Calculated properties

[PBEsol+DMFT] trigonal ordered VWS3.5Te0.5 in No. 156, cell parameters taken from Nb2W2S7Te: Sommerfeld coefficient = 18.966 mJ/(mol K²)
[PBEsol+DMFT] tetragonal OsPt4Ni3 in No. 139: Sommerfeld coefficient = 41.368 mJ/(mol K²)
[r2SCAN] orthorhombic Sr3In2Al2 in No. 71: hull distance = 28 meV/atom, E_coh = 2.90 eV per atom, N(EF) = 0.61 per eV per atom, unrenormalized Sommerfeld coefficient γ0 = 10.15 mJ/(mol K²), ρ = 3.97 g/cm^3
[r2SCAN] monoclinic La4Ni2Ag3 in No. 10: hull distance = 0.0 meV/atom, E_coh = 4.03 eV per atom, N(EF) = 0.79 per eV per atom, unrenormalized Sommerfeld coefficient γ0 = 16.83 mJ/(mol K²), ρ = 7.55 g/cm^3
[r2SCAN] orthorhombic osmium diboride (OsB2): CV,m at 50 K = 6.9 J/(mol K), CV,m at 100 K = 17.7 J/(mol K), CV,m at 200 K = 34.5 J/(mol K), CV,m at 298 K = 48.3 J/(mol K), CV,m at 600 K = 66.0 J/(mol K), CV,m at 1000 K = 71.4 J/(mol K)
[r2SCAN] Y3CuGeS7 in P63: CV,m at 50 K = 66 J/(mol K), CV,m at 100 K = 157 J/(mol K), CV,m at 200 K = 244 J/(mol K), CV,m at 298 K = 271 J/(mol K), CV,m at 600 K = 292 J/(mol K), CV,m at 1000 K = 296 J/(mol K)
[r2SCAN] tetragonal ZrAl2Si in No. 139: hull distance = 43 meV/atom, E_coh = 4.86 eV per atom, N(EF) = 0.41 per eV per atom, unrenormalized Sommerfeld coefficient γ0 = 3.84 mJ/(mol K²), ρ = 4.32 g/cm^3
[a learned potential, harmonic, at constant volume, without any electrons' part, on a structure that the potential relaxed and DFT didn't] tetragonal RbAu3Sn4 in No. 123: constant-volume heat capacity CV at 298 K (MLIP, harmonic approximation) = 196.0 J/(mol K)
[r2SCAN] hexagonal ZrMn6Ge5Sb in No. 187: hull distance = 66 meV/atom, E_coh = 3.85 eV per atom, N(EF) = 0.35 per eV per atom, unrenormalized Sommerfeld coefficient γ0 = 10.5 mJ/(mol K²), ρ = 7.82 g/cm^3, heat of formation with spin-orbit effects included = -0.233 eV per atom
[r2SCAN] tetragonal VPdGa2 in No. 123: hull distance = 72 meV/atom, E_coh = 4.02 eV per atom, N(EF) = 0.35 per eV per atom, unrenormalized Sommerfeld coefficient γ0 = 3.32 mJ/(mol K²), ρ = 8.57 g/cm^3
[r2SCAN] orthorhombic sodium bis(oxalate)borate (NaBC4O8) in No. 63: phonon entropy at 50 K = 22 J/(mol K), phonon entropy at 100 K = 67 J/(mol K), phonon entropy at 200 K = 147 J/(mol K), phonon entropy at 298 K = 214 J/(mol K), phonon entropy at 600 K = 377 J/(mol K), phonon entropy at 1000 K = 526 J/(mol K)
[r2SCAN] orthorhombic YSc3 in No. 63: hull distance = 35 meV/atom, E_coh = 4.02 eV per atom, N(EF) = 0.88 per eV per atom, unrenormalized Sommerfeld coefficient γ0 = 8.28 mJ/(mol K²), ρ = 3.44 g/cm^3
[r2SCAN] rhombohedral BaMgRh2 in No. 166: hull distance = 79 meV/atom, E_coh = 3.92 eV per atom, N(EF) = 0.38 per eV per atom, unrenormalized Sommerfeld coefficient γ0 = 3.64 mJ/(mol K²), ρ = 6.10 g/cm^3
[r2SCAN] orthorhombic BaSr2 in No. 63: hull distance = 0.0 meV/atom, E_coh = 1.92 eV per atom, N(EF) = 0.51 per eV per atom, unrenormalized Sommerfeld coefficient γ0 = 3.63 mJ/(mol K²), ρ = 2.90 g/cm^3
[r2SCAN] orthorhombic PuReB4 in No. 55: hull distance = 0.0 meV/atom, E_coh = 6.49 eV per atom, N(EF) = 0.26 per eV per atom, unrenormalized Sommerfeld coefficient γ0 = 3.66 mJ/(mol K²), ρ = 12.57 g/cm^3, heat of formation with spin-orbit effects included = -0.576 eV per atom
[r2SCAN] monoclinic Ca3NiGa3 in No. 12: hull distance = 36 meV/atom, E_coh = 3.25 eV per atom, N(EF) = 0.53 per eV per atom, unrenormalized Sommerfeld coefficient γ0 = 8.75 mJ/(mol K²), ρ = 4.01 g/cm^3
[r2SCAN] hexagonal Ti2PtCuGa2 in No. 187: hull distance = 21 meV/atom, E_coh = 4.73 eV per atom, N(EF) = 0.41 per eV per atom, unrenormalized Sommerfeld coefficient γ0 = 5.76 mJ/(mol K²), ρ = 9.12 g/cm^3, heat of formation with spin-orbit effects included = -0.621 eV per atom
[PBEsol+DMFT] trigonal Zr2TiVS8 in No. 164: Sommerfeld coefficient = 40.97 mJ/(mol K²)
[r2SCAN] rhombohedral Gd2CCl in No. 166: hull distance = 0.0 meV/atom, E_coh = 5.52 eV per atom, N(EF) = 0.24 per eV per atom, unrenormalized Sommerfeld coefficient γ0 = 2.28 mJ/(mol K²), ρ = 7.41 g/cm^3
[r2SCAN] tetragonal ordered Zr0.5Ti0.5In in No. 123: hull distance = 0.0 meV/atom, E_coh = 4.15 eV per atom, N(EF) = 0.62 per eV per atom, unrenormalized Sommerfeld coefficient γ0 = 2.92 mJ/(mol K²), ρ = 7.41 g/cm^3
[r2SCAN+U] goethite (iron(III) oxyhydroxide) (FeO(OH)) in No. 62: CV,m at 50 K = 4.8 J/(mol K), CV,m at 100 K = 19.6 J/(mol K), CV,m at 200 K = 46.4 J/(mol K), CV,m at 298 K = 62.0 J/(mol K), CV,m at 600 K = 81.2 J/(mol K), CV,m at 1000 K = 88.8 J/(mol K); vs observed: heat capacity 73.88 J/(mol K) (powder, 296 K, Debye-Einstein fit to the calorimetric data of Majzlan et al.)
[r2SCAN+U] orthorhombic Na2Co(HPO3)2 in No. 19: CV,m at 50 K = 39 J/(mol K), CV,m at 100 K = 103 J/(mol K), CV,m at 200 K = 169 J/(mol K), CV,m at 298 K = 207 J/(mol K), CV,m at 600 K = 266 J/(mol K), CV,m at 1000 K = 296 J/(mol K)
[r2SCAN] rhombohedral MgIn4SnS8 in No. 160: hull distance = 74 meV/atom, E_coh = 3.52 eV per atom, N(EF) = 0.20 per eV per atom, unrenormalized Sommerfeld coefficient γ0 = 6.4 mJ/(mol K²), ρ = 4.29 g/cm^3, heat of formation with spin-orbit effects included = -0.790 eV per atom
[PBEsol+DMFT] cubic V12GeAs3 in No. 202: Sommerfeld coefficient = 34.91 mJ/(mol K²)
[r2SCAN] tetragonal Ni4ZnAl3 in No. 123: hull distance = 1 meV/atom, E_coh = 4.43 eV per atom, N(EF) = 0.44 per eV per atom, unrenormalized Sommerfeld coefficient γ0 = 8.32 mJ/(mol K²), ρ = 6.76 g/cm^3
[r2SCAN+rVV10] BaZnSnSb2 in Cmc21: hull distance = 74 meV/atom, E_coh = 3.12 eV per atom, N(EF) = 0.08 per eV per atom, unrenormalized Sommerfeld coefficient γ0 = 0.95 mJ/(mol K²), ρ = 6.03 g/cm^3, heat of formation with spin-orbit effects included = -0.530 eV per atom
[r2SCAN] tetragonal LaPdAuAl2 in No. 129: hull distance = 42 meV/atom, E_coh = 4.56 eV per atom, N(EF) = 0.70 per eV per atom, unrenormalized Sommerfeld coefficient γ0 = 8.20 mJ/(mol K²), ρ = 8.10 g/cm^3, heat of formation with spin-orbit effects included = -0.846 eV per atom
[PBEsol+DMFT] tetragonal NaRhGa in No. 129: Sommerfeld coefficient = 2.244 mJ/(mol K²)
[r2SCAN] MnRh3Al4 in Pmmm: hull distance = 39 meV/atom, E_coh = 5.16 eV per atom, N(EF) = 0.35 per eV per atom, unrenormalized Sommerfeld coefficient γ0 = 6.64 mJ/(mol K²), ρ = 7.33 g/cm^3
[PBEsol+DMFT] monoclinic W2Co3Pt4 in No. 12: Sommerfeld coefficient = 43.137 mJ/(mol K²)
[PBEsol+DMFT] trigonal TiVS2Se2 in No. 164, cell parameters taken from HfVS2Se2: Sommerfeld coefficient = 23.562 mJ/(mol K²)
[r2SCAN+U] orthorhombic Mo2O4(PO4) in No. 19: hull distance = 22 meV/atom, N(EF) = 0.07 per eV per atom, unrenormalized Sommerfeld coefficient γ0 = 1.8 mJ/(mol K²), ρ = 3.87 g/cm^3